Computed values

According to r²SCAN, V3P (No. 82) has a crystallographic density Dx of 5.99 g/cm3, an energy above the lowest-energy combination of other phases of 16 meV per atom, an atomization energy per atom of 5.07 eV per atom and an electronic DOS g(EF) of 0.71 per eV per atom.
At the r²SCAN+U+rVV10 level, AlCrF5 (No. 15) shows a V/N of 11.7 Å3/atom.
According to HSE, RaSrHf2O6 (No. 132) has a calculated electronic band gap of 5.31 eV.
According to r²SCAN, of the electrons alone, at long wavelengths, SrMgAsH (No. 156) has an optical refractive index of 2.628 and a birefringence of 0.075.
According to DFT-LDA, rutile VO2 has a C33 of 456.2 GPa, a C44 of 141.7 GPa and an isotropic Poisson ratio (VRH) of 0.307.
According to PET-OMAD-S (machine-learned potential), CuAgI2 (P-4m2) has a Voigt–Reuss–Hill shear modulus of 9.19 GPa, a Hill Young's modulus EH of 25.58 GPa, a highest Γ-point phonon frequency of the simulation cell of 146.3 cm⁻¹, an isotropic Poisson ratio (VRH) of 0.392, a longitudinal sound velocity vl (polycrystalline) of 2.960 km s⁻¹ and a transverse acoustic velocity vT in polycrystalline form of 1.247 km s⁻¹.
According to r²SCAN, TlLuW2O8 (No. 164) (remark: without LO-TO splitting) has an ω_max(Γ) of 1005 cm⁻¹.
According to HSE, AgAuSe (No. 74) has a ΔEf of -0.08 eV per atom.
At the GGA-PBEsol level, L12 ScPt3 (ε_[001] = +1.5%, uniaxial) shows a (ρλ)_ab of 10.05 10⁻¹⁶ Ω m², a c-axis resistivity scaling figure of merit (ρ0λ) of 10.39 10⁻¹⁶ Ω m², an E(ε) − E(0) of 2.381 meV per atom and a σ_uniaxial (tensile > 0) of 3.178 GPa.
At the DD-r²SCANH with spin-orbit coupling level, NaTa(BO3)2 (No. 148) shows a minimum direct energy gap less the fundamental gap with the dielectric-dependent hybrid DD-r²SCANH of 0.34 eV.
At the GGA-PBE level, antifluorite K2Se (Fm-3m) shows a V/N of 38.7 Å3/atom. When it is measured, the volume is 37.69 Å³/atom (diffraction).
At the r²SCAN level, NbNiP (No. 189) shows an incompressibility of 223 GPa.
At the GGA-PBE level, ErBi2O4I (No. 123) shows a ΔEf of -1.91 eV per atom.
At the r²SCAN level, Cs2LuInCl6 (No. 225) shows a magnetization M of 0.00 μ_B/atom.
According to HSE, Be2AlAsSe2 (No. 31) has a calculated smallest valence-to-conduction band separation at the same k-point of 2.02 eV.
According to GGA-PBEsol, ScPtAl (No. 62) has a ΔEf of -1.14 eV per atom.
At the r²SCAN level, TeO2 (No. 88) shows an electronic contribution to the dielectric constant from r2SCAN of 4.31. Experiment gives TeO2 (alpha, tetragonal paratellurite, P41212) an electronic permittivity of 5.38 (single crystal, along c, 300 K, FT-IR reflectance).
At the HSE level, BaAlGeH (No. 156) shows a magnetization M of 0.00 μ_B/atom.
At the GGA-PBEsol level, Ag (Fm-3m) (-1.5% biaxial strain in the (001) plane) shows a crystallographic density Dx of 10.85 g/cm3, a mean distance to the closest neighbouring atom of 2.824 Å, a shortest bond length from Ag to its first coordination sphere of 2.824 Å, a maximum first-shell Ag–neighbour separation r_max of 2.877 Å and a lattice strain perpendicular to the (001) planes of 2.175 %. Measurements on unstrained Ag (Fm-3m) find a density of 10.5 g/cm³ (pure).
At the rev-vdW-DF2 level, a two-dimensional crystal of GaSb (double layer, interlayer rotation 180°, Sb–Sb eclipsed across the interface) shows a mean density of states in a window of roughly ±0.2 eV centred on EF of 0.411 states/eV per atom and a bilayer binding energy of 0.397 J/m².
At the PBE+D3(BJ) level, ordered Mg0.5Zn0.5O (No. 115) shows a V/N of 12.0 Å3/atom.
According to r²SCAN, LuPdGe (No. 189) has an energy above the lowest-energy combination of other phases of 89 meV per atom and an electronic DOS g(EF) of 0.31 per eV per atom.
According to PBE activation and segregation energies in a Korhonen-type stress, solute and void model, polycrystalline Cu containing 0.225% Ti (grain size 30 nm, Σ5(310) boundaries) has a base-10 logarithm of the lifetime in hours of 3.03.
According to r²SCAN, shandite-type Ni3Sn2S2 (No. 166) (P = 7.5 GPa) has a calculated electronic band gap of 0.00 eV. Experimentally, Ni3Sn2S2 (R-3m) at ambient pressure has a band gap of 0 eV (metallic, no gap).
At the GGA-PBE level, LiGaSn (No. 186) shows a crystallographic density Dx of 4.97 g/cm3, an energy above the lowest-energy combination of other phases of -13 meV per atom, an atomization energy per atom of 2.72 eV per atom and an electronic DOS g(EF) of 0.136 per eV per atom.
According to GGA-PBE, Sm2CdGe2 (No. 127) (remark: 4f moments left out) has a magnetization M of 0.00 μ_B/atom.
According to r²SCAN+U, K5Lu6VO13 (No. 187) has a V/N of 14.6 Å3/atom.
At the HSE06@PBE level, BeMgZnTe3 (No. 156) shows a calculated Eg (direct) of 2.713 eV.
According to r²SCAN, SrAlHO2 (No. 46) has a maximum electromechanical coupling coefficient k_t² of 14.7 %, a maximum longitudinal piezoelectric coefficient d33 of 17.7 pC/N, an e33,max of 3.47 C/m², a largest transverse piezoelectric stress coefficient e31,f of a film clamped in plane of 1.65 C/m², a maximum piezoelectric voltage constant g33 of 42.9 mV m/N and a max. harvester FoM e31,f²/ε of 12.7 GPa.
According to VASP (PBEsol with hybrid band edges), germanium–silicon containing 35% silicon and 10^20.37 gallium atoms/cm³, annealed at 650 °C following growth at 850 °C in a hydrogen ambient of 10^−1.5 bar has a log₁₀ of the free-hole density nh in cm⁻³ of 20.37 and an acceptor ionisation energy of 0.0204 eV.
At the r²SCAN level, K2CdGe2F12 (No. 81) shows a magnetization M of 0.00 μ_B/atom.
According to r²SCAN, Pt3Te2Se4 (No. 12) has a V/N of 25.2 Å3/atom.